{"formula": "ordered Zr1.5Ti0.5NbGe2", "sg": "Amm2", "xc": "HISS+SOC", "theoretical bandgap energy [eV]": 0.00}
{"formula": "PtSbTe", "sg": "Pmn21", "xc": "HSE06 hybrid DFT", "theoretical bandgap energy [eV]": 0.00}
{"formula": "ZrGa2-type TiAl2", "case": "[001], [010] shear strain component = +2.25%", "xc": "HSE06 hybrid DFT", "theoretical bandgap energy [eV]": 0.00}
{"formula": "C3H5N3O8", "sg": "Cmc21", "xc": "HSE06 hybrid DFT", "theoretical bandgap energy [eV]": 5.57}
{"formula": "BaHI", "sg": "P4/nmm", "xc": "HSE06 hybrid DFT", "theoretical bandgap energy [eV]": 3.58}
{"formula": "SrLaMgTaO6", "sg": "Pc", "xc": "DD-r²SCANH with spin-orbit coupling", "theoretical bandgap energy [eV]": 6.78}
{"formula": "CrNbO4", "sg": "I41md", "xc": "HSE06 hybrid DFT", "theoretical bandgap energy [eV]": 3.58, "experiment": "CrNbO4 (alloy, P42/mnm): band gap = 2.39 eV (UV-vis diffuse reflectance)"}
{"formula": "Zr3Te2S4", "sg": "P3m1", "xc": "HSE06 hybrid DFT", "theoretical bandgap energy [eV]": 0.00}
{"formula": "BaAg2SiS2Te2", "sg": "C2", "case": "+2.4% biaxial strain in the (001) plane", "xc": "WC", "theoretical bandgap energy [eV]": 0.81}
{"formula": "ordered Ga0.2Al0.8N", "sg": "Immm", "case": "at 9 GPa", "xc": "DFT-LDA", "theoretical bandgap energy [eV]": 3.18}
{"formula": "Sc4GaC2Pb", "sg": "P-6m2", "xc": "r²SCAN+rVV10", "theoretical bandgap energy [eV]": 0.00}
{"formula": "K3FeV2O8", "sg": "P-3m1", "xc": "HSE06 hybrid DFT", "theoretical bandgap energy [eV]": 3.32}